| Compound | Space group | Case | Functional | Remark | Mean coefficient of linear thermal expansion at room temperature [ppm/°C] | Grüneisen coefficient at a temperature of 300 K | Constant-pressure heat capacity at room temperature [J/(mol K)] | Entropy at 298.15 K [J/(mol K)] | lab value |
|---|---|---|---|---|---|---|---|---|---|
| C | Fd-3m | - | PET-OMAD-S (machine-learned potential) | - | 1.219 | 0.803 | 6.535 | 2.474 | linear thermal expansion coefficient = 1 10⁻⁶/K (diamond, 300 K, type IIa), Grüneisen parameter = 1.1 (diamond, 293 K, from expansion), heat capacity = 6.11 J/(mol K) (diamond, 300 K, type IIa), standard entropy = 2.4 J/(mol K) (298.15 K, evaluated table of thermochemical data) |
| luzonite AlGa3As4 | P-43m | - | PBEsol | - | 5.488 | 0.690 | 184.24 | 253.68 | - |
| ordered Rb$_{0.75}$K$_{0.25}$I | Pm$\bar{3}$m, cubic | - | PET-OMAD-S (machine-learned potential) | - | 48.88 | 1.796 | 53.44 | 118.22 | - |
| NaCl-type CsBr | - | - | PBEsol | - | 38.47 | 1.646 | 52.36 | 117.00 | CsBr (CsCl structure, Pm-3m): Grüneisen parameter = 2.026 (300 K); CsBr (Pm-3m): linear thermal expansion coefficient = 47.9 10⁻⁶/K (293 to 323 K), heat capacity = 52.9 J/(mol K) (298 K), standard entropy = 117 J/(mol K) (298 K) |
| scheelite-type SrMoO$_{4}$ | I4$_{1}$/a, tetragonal | - | PET-OMAD-S (machine-learned potential) | - | 12.60 | 1.165 | 117.24 | 138.18 | linear thermal expansion coefficient = 11.5 10⁻⁶/K (powder, 298 to 1273 K, high-temperature X-ray diffraction), Grüneisen parameter = 1.034 (Hill average from single-crystal elastic constants, ultrasonic pulse), heat capacity = 116.7 J/(mol K) (298.15 K, low-temperature calorimetry), standard entropy = 136.4 J/(mol K) (298.15 K, authors' earlier low-temperature heat capacity) |
| KH | Fm$\bar{3}$m, cubic | - | PET-OMAD-S (machine-learned potential) | doubtful | 45.16 | 1.381 | 39.62 | 52.62 | linear thermal expansion coefficient = 36 10⁻⁶/K (295 K, quoted from Handbook of Physical Quantities), heat capacity = 37.91 J/(mol K) (B1, 298 K) |
| B2 ZrZn | - | - | PET-OMAD-S (machine-learned potential) | - | 9.983 | 1.495 | 48.34 | 72.76 | - |
| rocksalt ScN | Fm$\bar{3}$m, cubic | - | PBEsol | - | 7.638 | 1.752 | 38.18 | 29.92 | linear thermal expansion coefficient = 8.1 10⁻⁶/K (Debye-Scherrer X-ray diffraction), heat capacity = 37.1 J/(mol K) (298.15 K), standard entropy = 30 J/(mol K) |
| B2 CoGa | Pm-3m | - | PBEsol | - | 11.59 | 2.079 | 47.98 | 57.92 | - |
| HfScB$_{4}$ | Pmmm, orthorhombic | - | PBEsol | - | 5.074 | 1.301 | 96.42 | 74.04 | - |
| Pt | - | - | PBEsol | - | 8.250 | 2.570 | 25.78 | 40.67 | linear thermal expansion coefficient = 8.9 10⁻⁶/K (fcc, 293 to 313 K), Grüneisen parameter = 2.63 (at normal volume (V/V0 = 1)), heat capacity = 26.1 J/(mol K) (fcc, 293 K), standard entropy = 41.6 J/(mol K) (298.15 K, evaluated compilation) |
| rocksalt LaP | Fm$\bar{3}$m, cubic | - | PET-OMAD-S (machine-learned potential) | - | 16.73 | 2.297 | 49.58 | 77.02 | heat capacity = 44.36 J/(mol K) (single crystal, 300 K, relaxation calorimetry) |
| B2 PdCa | - | - | PBEsol | - | 18.35 | 1.795 | 50.08 | 84.04 | - |
| ordered MgTe$_{0.75}$Se$_{0.25}$ | Cm, monoclinic | - | PET-OMAD-S (machine-learned potential) | - | 5.865 | 0.522 | 46.96 | 76.42 | - |
| ordered Zn$_{0.25}$Cd$_{0.75}$S | P$\bar{4}$3m, cubic | - | PBEsol | - | 4.672 | 0.562 | 46.10 | 69.10 | - |
| Li | Im-3m | - | PBE | - | 38.77 | 0.864 | 23.67 | 27.56 | linear thermal expansion coefficient = 46 10⁻⁶/K (298 K), Grüneisen parameter = 0.9 (298 K), heat capacity = 23.6 J/(mol K) (298.15 K), standard entropy = 28 J/(mol K) (bcc, 298 K) |
| B1 KBr | - | at 3 GPa | PET-OMAD-S (machine-learned potential) | - | 20.73 | 1.396 | 49.82 | 87.32 | KBr (Fm-3m) at ambient pressure: linear thermal expansion coefficient = 38.4 10⁻⁶/K (single crystal, 300 K), Grüneisen parameter = 1.49 (high-temperature limit, thermal expansion data), heat capacity = 52.3 J/(mol K) (298 K), standard entropy = 95.94 J/(mol K) (single crystal, 298.15 K, adiabatic calorimetry) |
| La$_{2}$BiSb | P4/mmm, tetragonal | - | PBEsol | - | 10.56 | 1.484 | 99.16 | 180.76 | - |
| Y$_{3}$Mg$_{2}$Tl | P$\bar{3}$m1, trigonal | - | PET-OMAD-S (machine-learned potential) | - | 15.59 | 1.431 | 146.82 | 246.06 | - |
| NaH | Fm$\bar{3}$m, cubic | at 12 GPa | PBE | - | 10.58 | 0.894 | 28.74 | 29.10 | NaH (Fm-3m) at ambient pressure: linear thermal expansion coefficient = 64 10⁻⁶/K (300 to 673 K), heat capacity = 36.4 J/(mol K) (298.15 K, evaluated compilation), standard entropy = 40 J/(mol K) (298.15 K, evaluated compilation) |
| ordered LaAs$_{0.75}$P$_{0.25}$ | Pm$\bar{3}$m, cubic | - | PBEsol | - | 9.615 | 1.484 | 48.62 | 74.88 | - |
| CsCl-type CaHg | - | - | PET-OMAD-S (machine-learned potential) | - | 23.98 | 1.784 | 50.58 | 96.30 | - |
| ordered GaSb$_{0.75}$P$_{0.25}$ | P$\bar{4}$3m, cubic | - | PBEsol | - | 6.000 | 0.698 | 47.06 | 72.20 | - |
| B1 KF | - | - | PBE | - | 35.53 | 1.608 | 49.90 | 68.70 | linear thermal expansion coefficient = 34.8 10⁻⁶/K (300 K), Grüneisen parameter = 1.45 (298 K, thermal expansion), heat capacity = 49 J/(mol K) (300 K), standard entropy = 66.57 J/(mol K) (298 K) |